DFT results

AM05 predicts that Cu2CdHfSe2Te2 (Fmm2) has a calculated band gap Eg of 0.7 eV.

DFT (LDA) gives IrPt2AgAl4 (Pmmm) a N(E) within ~0.2 eV of EF of 0.366 states/eV per atom.

DFT-r2SCAN gives Sc6InAl5 (Immm) (remark: metallic, and in good metals electrons carry most of the heat) a B/G ratio of 1.93, a longitudinal speed of sound of 6.09 km s⁻¹, a transverse acoustic velocity of 3.37 km s⁻¹, a vm of 3.76 km s⁻¹, a θD of 414 K and an amorphous limit of the lattice thermal conductivity of 0.98 W/m-K.

DFT-r2SCAN gives NaIn3F6 (Fm-3m) a calculated band gap Eg of 3.4 eV.

r2SCAN+SOC gives holes in ZnSc2Se4 (Fd-3m) (remark: The undoped crystal's own electrons and holes change the coefficient by 10 μV/K or more up to 10¹⁸ per cm³ at 600 K and up to 10¹⁹ at 900 K, and the second set's often at heavier doping and lower temperature too. Those values, of which some even have their sign reversed, hang on the gap, and on giving electrons and holes the same relaxation time. r2SCAN usually makes a gap too narrow. HSE06 gives these bands a gap of 0.85 eV) a (PF/τ)_max (300 K) of 5.5 ×10¹⁰ W/(m K² s), a (PF/τ)_max (600 K) of 15 ×10¹⁰ W/(m K² s) and a (PF/τ)_max (900 K) of 29 ×10¹⁰ W/(m K² s).

DFT-r2SCAN predicts that Ba3Pd2In4 (C2/m) has a V/N of 31 Å³/atom.

HSE06+SOC gives hole-type charge carriers in ZnH2C4O4 (C2/c) a (PF/τ)_max (300 K) of 11 ×10¹⁰ W/(m K² s), a (PF/τ)_max (600 K) of 14 ×10¹⁰ W/(m K² s) and a (PF/τ)_max (900 K) of 15 ×10¹⁰ W/(m K² s).

HSE06+SOC predicts that γ′-gallium(II) selenide has an electrical conductivity per relaxation time σ/τ of the undoped material at 900 K of 0.00013 ×10¹⁸ per Ω m s.

DFT-HSE06 gives Ni3Nb(PO4)4 (Pm) a calculated minimum direct band gap of 0.15 eV.

DFT-r2SCAN gives the (110) surface of KGdW2O8 (C2/c) (ending in 3 O over W2O2) a directionally averaged tensile surface stress of 1.9 N/m.

DFT-r2SCAN predicts that SrY2O4 (strontium yttrium oxide) (Pnma) has a total (electronic + ionic) dielectric constant of 19. When it is measured, the static permittivity is 15.4 (polycrystal, microwave measurement at 11 GHz).

DFT-r2SCAN predicts that VCrPd (P4/nmm) has an ε′(633 nm) of 3.2 and an imaginary permittivity ε″ at 633 nm of 29.